First-principles data

Crystal	Symmetry	System	Theory	Remark	Result	measured
monoclinic ThSe$_{3}$	P2$_{1}$/m	p-type transport	r2SCAN+SOC	The undoped crystal's own electrons and holes change the coefficient by 10 μV/K or more up to 10¹⁸ per cm³ at 900 K, and the second set's often at heavier doping and lower temperature too. Those values hang on the gap, and on giving electrons and holes the same relaxation time. r2SCAN usually makes a gap too narrow. HSE06 gives these bands a gap of 2.04 eV	S at carrier concentration 1e+18 cm⁻³ and T = 600 K 738 μV K⁻¹; S at carrier concentration 1e+19 cm⁻³ and T = 600 K 540 μV K⁻¹; S at carrier concentration 1e+20 cm⁻³ and T = 600 K 342 μV K⁻¹; S at carrier concentration 1e+21 cm⁻³ and T = 600 K 154 μV K⁻¹	-
hexagonal Cr$_{2}$As	P$\bar{6}$2m	-	r²SCAN	-	L* (CIELAB colour) 72; color coordinate a* -1; CIELAB b* 1; C* (CIELAB color) 1	-
K5IrO6	C2/m	193Ir Mössbauer spectrum	r²SCAN	-	δ$_{IS}$ (Ir, rel. to Ir metal) 1.45 mm/s	-
tetragonal ordered Mg$_{0.5}$Zn$_{0.5}$O	P4/mmm	-	HSE06	-	net spin moment 0.00 Bohr magnetons per atom	-
Al3Y3AgCuZn	P-6	-	PET-OMat-S (machine-learned potential)	-	atomic volume 20.3 Å³/atom	-
monoclinic MnSb$_{2}$O$_{6}$Te	C2/c	-	r2SCAN+U	-	density of states effective mass for electrons 1.8 m0; effective conduction band density of states (300 K) 6.2e+19 cm^-3; splitting between the lowest CB and the next like-spin CB 0.00 eV; hole mass 16 m0; DOS effective mass m*$_{DOS}$ (holes) 15 m0; effective density of states in the valence band at 300 K 1.5e+21 cm^-3	-
cubic Pt$_{7}$In	Fm$\bar{3}$m	-	HSE06	-	atomic volume 15.6 Å³/atom	-
rhombohedral Ba$_{2}$CaMg$_{3}$F$_{12}$	R$\bar{3}$m	-	r2SCAN+SOC	-	band gap E$_{g}$ including spin-orbit coupling (r2SCAN) 7.60 eV	-
monoclinic Sr$_{2}$CaLaTe$_{4}$	P2/m	-	r2SCAN+rVV10	-	DOS at the Fermi level 0.30 per eV per atom	-
wurtzite BAs	P6$_{3}$mc	-	r²SCAN	-	refractive index for light polarized perpendicular to the c axis 2.990; refractive index for light polarized along the c axis 3.092	BAs (F-43m): refractive index = 3.29 (at 657 nm, Fabry-Perot interference)
Ca2N2F	C2/c	-	r²SCAN	without LO-TO splitting	maximum zone-center phonon frequency (no LO-TO splitting) 1248 cm-1	-
monoclinic CoNi$_{2}$	C2/c	-	r²SCAN	-	heat of formation 0.00 eV per atom	-
tetragonal Fe$_{4}$Pt$_{5}$Ni	P4/mmm	-	PBEsol	-	stiffness matrix element C13 176.6 GPa; stiffness matrix element C33 336.2 GPa; stiffness matrix element C44 129.2 GPa; maximum site-projected spin moment 2.901 μB; Hill-averaged Poisson ratio 0.301; isotropic aggregate V$_{P}$ 4.906 km s⁻¹	-
LiGdTe2	R-3m	-	r2SCAN+rVV10	-	Bader volume averaged over Li sites 4.3 Å3; Bader volume averaged over Gd sites 18.6 Å3; Bader volume averaged over Te sites 46.3 Å3	-
monoclinic BiMgGa$_{2}$O$_{6}$	C2/c	-	r²SCAN	-	stiffness coefficient c$_{46}$ 13.7 GPa	-
orthorhombic Cd$_{2}$Nb$_{2}$O$_{7}$	Ima2	-	r²SCAN	-	4d-projected electron count per Cd site in the occupied bands 10; band center ε_4d − E$_{VBM}$ of occupied Cd states -6.06 eV; 4d-projected electron count per Nb site in the occupied bands 2.5; band center ε_4d − E$_{VBM}$ of occupied Nb states -3.73 eV; 2p-projected electron count per O site in the occupied bands 5.0; band center ε_2p − E$_{VBM}$ of occupied O states -2.07 eV	-
cubic Sr$_{3}$PbO$_{4}$	Pm$\bar{3}$m	-	PBEsol	-	stiffness matrix element C44 47.48 GPa; Hill-averaged Poisson ratio 0.264; isotropic aggregate V$_{P}$ 5.064 km s⁻¹; speed of sound (shear waves, polycrystal) 2.869 km s⁻¹; Debye temperature Θ$_{D}$ from the average sound velocity 370.1 K	-
rhombohedral P$_{4}$S$_{10}$	R3	-	r2SCAN+rVV10	-	calculated density 1.77 g/cm3; formation energy ΔE$_{cp}$ relative to the most competing phases 29 meV atom⁻¹; atomisation energy per atom 3.39 eV per atom	P4S10 (P4S10, P-1): density = 2.09 g/cm³
BaNi2Si2	Cmcm	-	r²SCAN	-	bulk elastic modulus 70 GPa	-
CeMn(AsO4)2	#119	-	r2SCAN+U	-	mean combined spin moment of each Mn atom and the polarization it induces 5 μB	-
C5H6CdCl3N3O2	C2/c	-	r2SCAN+rVV10	-	E(VB) − E(VB−1) 0.01 eV	-
InP	-	Be replacing In ($\mathrm{Be_{In}}$)	HSE06	-	μ$_{spin}$(q = -1) 0 μB	-
cubic AlN	F$\bar{4}$3m	+2.25% shear strain between [110] and [001]	evGW@r2SCAN	-	computed minimum vertical band gap 6.667 eV	AlN (F-43m): smallest direct gap = 5.93 eV (film, spectroscopic ellipsometry)
CaPtZn3	-	(110) film, about 10 Å thick ({112} on the underlying tetragonal axes), with La for the outermost Ca	r²SCAN	-	vacuum work function 3.22 eV	-